Simulation summary

Task: estimate the HSE06 result for Ag2GeO3 (space group Cmc2_1).
Answer: computed min. direct gap 1.55 eV

Q: What does HSE06 give for Rb2HfTaON3 (space group Pbca)?
A: The computed min. direct gap is 3.21 eV.

Q: What does r2SCAN0 give for CaF6NaNd (space group P3) (remark: 4f levels left out)?
A: The computed min. direct gap is 11.14 eV.

Q: What does HSE06+D3 give for chalcopyrite AlCuS2?
A: The computed min. direct gap is 3.14 eV.
Measurements on AlCuS2 (I-42d) find a band gap of 3.5 eV (optical absorption and thermoreflectance).

Task: estimate the HSE06 result for rubidium carnallite (RbMgCl3·6H2O).
Answer: computed min. direct gap 6.68 eV and computed E_gap with SO coupling 6.67 eV

Q: What does HSE06 give for FSbSrZn (space group P4/nmm)?
A: The computed min. direct gap is 0.56 eV, the computed E_gap with SO coupling is 0.33 eV and the computed smallest same-k valence-to-conduction gap with SOC is 0.33 eV.

Q: What does HSE06 give for wolframite InO4Ta?
A: The computed min. direct gap is 5.50 eV.

Q: What does HSE06 give for FrI3Ti (space group C2/m)?
A: The computed min. direct gap is 2.40 eV and the computed E_gap with SO coupling is 2.33 eV.